Calculated properties

- PtSn(10-10) (P6_3/mmc)/molybdenum disulfide (0001) (R3m) junction: r²SCAN+rVV10 (remark: this method failed a lab check: work of separation) work of separation 0.44 J/m²
- YInBr6 in C2: LDA volume 30.5 Å³/atom
- C8H9N3O in P-1: r²SCAN+rVV10 electron mass (at 16° from [101]) 4.3 m_e, electron mass (at 22° from the normal to the bc plane) 6.4 m_e, electron mass (at 8° from b) 8.4 m_e
- Ba3Ti2S7 in Cmmm: r²SCAN+rVV10 energy above hull 79 meV/atom, cohesive energy 5.16 eV/atom, density 4.29 g/cm³
- monolayer phosphorene on Nb2CS2: r²SCAN+rVV10 unrelaxed work of separation 0.339 J/m², spacing 3.297 Å, work function of the contact 5.779 eV, change of vacuum level on adding the sheet -0.537 eV
- Na2Zn(OH)4 (sodium tetrahydroxozincate) in P2_1/c: r²SCAN elastic constant (C44) 23.7 GPa, elastic constant (C55) 16.5 GPa, elastic constant (C66) 17.6 GPa, elastic constant (C15) 3.1 GPa, elastic constant (C25) 3.3 GPa, elastic constant (C35) -4.2 GPa
- SrNi2Al9 in P6/mmm: r²SCAN resistivity rise at 300 K 0.38 % per K, resistivity at 77 K 2.6 μΩ cm, resistivity of 8nm wire along best of three axes at 300 K 29 μΩ cm, current weighted mean free path at 300 K 10 nm, Drude lifetime at 300 K 14 fs, electronic thermal conductivity by Wiedemann Franz at 300 K 36 W/(m K)
- Mg2OS in Pmmn: a hybrid's calculation of manganese's light (HSE06 ΔSCF on r²SCAN+U's structure, scaled to measurement) energy of Mn²⁺'s emission 1.818 eV
- Hf6PdAs2 in P-62m: r²SCAN (remark: metallic, and in good metals electrons carry most of the heat) bulk over shear modulus 1.83, longitudinal sound speed 4.43 km/s, transverse sound speed 2.49 km/s, mean sound speed 2.77 km/s, Debye temperature 308 K, minimum lattice thermal conductivity 0.73 W/(m K)
- AuSn4(001) (Ccce) on aluminum antimonide (110) (F-43m): r²SCAN+rVV10 with HSE06 band edges (remark: this method failed a lab check: a barrier's change between two metals on one substrate) electron barrier 1.05 eV, hole barrier 0.502 eV
- Ge3Te2Se in P3m1, holes: r²SCAN + SOC (remark: The undoped crystal's own electrons and holes change the coefficient by 10 μV/K or more up to 10¹⁸ per cm³ at 600 K and up to 10¹⁹ at 900 K, and the second set's often at heavier doping and lower temperature too. Those values, of which some even have their sign reversed, hang on the gap, and on giving electrons and holes the same relaxation time. r2SCAN usually makes a gap too narrow. HSE06 gives these bands a gap of 0.57 eV) Seebeck coefficient at 900 K (doping 1e+18 per cm³) -70 μV/K, Seebeck coefficient at 900 K (doping 1e+19 per cm³) 177 μV/K, Seebeck coefficient at 900 K (doping 1e+20 per cm³) 241 μV/K, Seebeck coefficient at 900 K (doping 1e+21 per cm³) 101 μV/K
- Ti2VAu in P42/mmc: r²SCAN volume 15.9 Å³/atom
- Ag2In2GeSe6 in Cc, holes: HSE06 + SOC highest power factor over relaxation time (with a coefficient of at least 100 microvolt per K, 300 K) 7.0 ×10¹⁰ W/(m K² s)
- YCrO3 in Pnma, at 600 K: r²SCAN+U frequency below which heat is carried (50%) 79 cm-1, frequency below which heat is carried (90%) 263 cm-1
- AgCu3Au3In in P-6m2: GGA-PBEsol density of states within about 0.2 eV of the Fermi level 0.234 states/eV per atom
- GaIn4Mg5 in P4/mmm: r²SCAN resistivity times mean free path along worst axis 9.87 ×10⁻¹⁶ Ω m²
- hexagonal lithium phosphide, Se_P: HSE transition level above valence band (+1/0) 1.27 eV, transition level below conduction band (+1/0) 0.04 eV
- Ba3P2O8(0001) (R-3m) on AlGaAs2(100) (P-4m2) [zincblende (110)]: r²SCAN+rVV10 with HSE06 band edges valence offset (film less substrate) -0.47 eV, conduction offset (film less substrate) 4.84 eV
- half-Heusler MgPtSb: r²SCAN shear modulus 38 GPa, Young's modulus 102 GPa
- CsO9P3Zn in R3: r²SCAN mean electron effective mass 0.52 m_e
- beta-gallium(II) sulfide in P6_3/mmc, at 300 K: r²SCAN+rVV10 lattice thermal conductivity (a) 41 W/(m K), lattice thermal conductivity (b) 41 W/(m K), lattice thermal conductivity (c) 3.0 W/(m K); vs lab value: thermal conductivity = 10 W/(m K) (single crystal, in the basal plane, 295 K, steady-state heat flow)
- BaCaF6Sr in Imm2: r²SCAN+D3(BJ)-ATM calculated band gap 7.47 eV
- FrLa2AgS4 in Cmcm: r²SCAN+rVV10 field gradient Vzz (Fr) -7.69 ×10²¹ V/m², field gradient's asymmetry (Fr) 0.73, field gradient Vzz (Ag) -4.32 ×10²¹ V/m², field gradient's asymmetry (Ag) 0.18, field gradient Vzz (La) 3.84 ×10²¹ V/m², field gradient's asymmetry (La) 0.12
- C6H5N3O in P2_1/c: r²SCAN+rVV10 electrons per atom (filled shells, N 2p) 3.6, band centre from the valence band top (filled shells, N 2p) -5.48 eV